DFT results

Crystal	Space group	Case	Method	Result	experiment
Mg2GeO4	Imma, orthorhombic	-	PBEsol	calculated smallest direct gap 3.168 eV	Mg2GeO4 (spinel, Fd-3m): optical gap = 5.1 eV (film, spectroscopic ellipsometry)
β-Ag2CdI4	I-42m, tetragonal	+2.4% biaxial strain parallel to (100)	HISS	calculated smallest direct gap 3.339 eV; energy relative to the unstrained cell 1.808 meV/atom; mean in-plane stress, positive in tension 0.296 GPa	-
RhAsSe	P2_13, cubic	+1.5% biaxial strain parallel to (111)	MN12-SX	calculated smallest direct gap 2.216 eV	-
Na3InP2	Ibam	-3% biaxial strain in the (001) plane, other dimensions held	PBEsol	calculated smallest direct gap 0.941 eV	unstrained Na3InP2 (P21/c): band gap = 1.37 eV (powder, UV-Vis reflectance)
YAgSSe	Cmm2, orthorhombic	-	evGW0@PBEsol	calculated smallest direct gap 1.824 eV	-
SiTe	Cmc2_1, orthorhombic	-1% biaxial strain parallel to (010)	evGW@r2SCAN	calculated smallest direct gap 1.281 eV	-
Sc2CuInO5	P3m1, trigonal	at p = 3 GPa	HSE06	calculated smallest direct gap 0.184 eV	-
C6H6S6	P21/c	-	r2SCANh	calculated smallest direct gap 3.237 eV	-